Simulation summary

According to r2SCAN+rVV10, KGdCdTe$_{3}$ [Cmcm, No. 63] has a cell volume per atom of 34.1 Å^3/atom.

At the r2SCAN+rVV10 level, Cs$_{2}$IBr$_{8}$ [P$\bar{1}$, No. 2] shows a cell volume per atom of 38.4 Å^3/atom.

According to r2SCAN+rVV10, a random alloy of Mo0.361W0.639Se2 [P63/mmc] has a cell volume per atom of 20.7 Å^3/atom.

According to r2SCAN meta-GGA, Be$_{4}$TeO$_{7}$ [F$\bar{4}$3m, No. 216] has a cell volume per atom of 9.1 Å^3/atom. Experimentally, it has a volume of 9.06 Å³/atom (diffraction).

At the r2SCAN+D3(BJ) level, C$_{8}$H$_{6}$F$_{3}$NO [P$\bar{1}$, No. 2] (at p = 3 GPa) shows a cell volume per atom of 8.3 Å^3/atom. In the lab, C8H6F3NO (P-1) at ambient pressure shows a volume of 10.30 Å³/atom (150 K, diffraction).

According to r2SCAN+U, NiSc$_{3}$O$_{6}$ [P$\bar{3}$m1, No. 164] has a cell volume per atom of 11.9 Å^3/atom.

At the RPBE level, BaIn$_{2}$O$_{4}$ [P2$_{1}$/c, No. 14] shows a cell volume per atom of 15.8 Å^3/atom. In the lab, it shows a volume of 14.68 Å³/atom (diffraction).

According to rSCAN, Cs$_{2}$PbCl$_{2}$At$_{2}$ [I4/mmm, No. 139] has a cell volume per atom of 45.4 Å^3/atom.

At the r2SCAN meta-GGA level, BaRuSn$_{4}$ [I4/mcm, No. 140] shows a cell volume per atom of 28.6 Å^3/atom.

At the r2SCAN meta-GGA level, Pd6Ga2Al [P42/mnm] shows a cell volume per atom of 14.4 Å^3/atom.

According to r2SCAN+rVV10, ordered HgSe$_{0.25}$S$_{0.75}$ [Pmn2$_{1}$, No. 31] has a cell volume per atom of 26.4 Å^3/atom.

At the r2SCAN+rVV10 level, C$_{8}$H$_{8}$CuN$_{14}$O$_{4}$ [P2$_{1}$/c, No. 14] shows a cell volume per atom of 10.2 Å^3/atom.

At the r2SCAN meta-GGA level, YCu$_{2}$Ga$_{3}$ [P6/mmm, No. 191] shows a cell volume per atom of 16.1 Å^3/atom.

According to r2SCAN+SOC, VW$_{4}$ [R$\bar{3}$m, No. 166] has a cell volume per atom of 15.4 Å^3/atom.

At the Vashishta (force field) level, coesite (SiO2) [C2/c] (+1.6% biaxial strain in the (010) plane) shows a cell volume per atom of 12.1 Å^3/atom. In experiments on unstrained SiO2 (C2/c), the volume is 11.38 Å³/atom (diffraction).

At the EAM (force field) level, Fe$_{2}$Pd$_{4}$CuAg [P4/mmm, No. 123] (m/n superlattice, m = 2, n = 2) shows a cell volume per atom of 14.0 Å^3/atom.

According to HSE06 hybrid DFT, BaSe$_{2}$Te [P$\bar{4}$2$_{1}$m, No. 113] has a cell volume per atom of 30.0 Å^3/atom.

At the r2SCAN+rVV10 level, Ag$_{4}$TiTe$_{4}$ [I$\bar{4}$2m, No. 121] (-3% (110) biaxial strain) shows a cell volume per atom of 27.9 Å^3/atom.

According to GGA-PBEsol, BaSr2Hg4 [Immm] has a cell volume per atom of 31.6 Å^3/atom.

At the r2SCANh level, MgAl$_{2}$GeAs$_{4}$ [I$\bar{4}$, No. 82] shows a cell volume per atom of 23.6 Å^3/atom.

According to r2SCAN+rVV10, CsIn$_{4}$Sb$_{5}$ [Pm, No. 6] has a cell volume per atom of 37.7 Å^3/atom.

According to PBEsol+D3(BJ), CaCu$_{2}$GeS$_{4}$ [I$\bar{4}$2m, No. 121] has a cell volume per atom of 19.0 Å^3/atom.

According to r2SCAN meta-GGA, NaBa$_{2}$Sr$_{2}$SiS$_{4}$ [P2, No. 3] has a cell volume per atom of 29.6 Å^3/atom.

According to r2SCAN meta-GGA, CaP$_{3}$ [C2/m, No. 12] has a cell volume per atom of 20.3 Å^3/atom.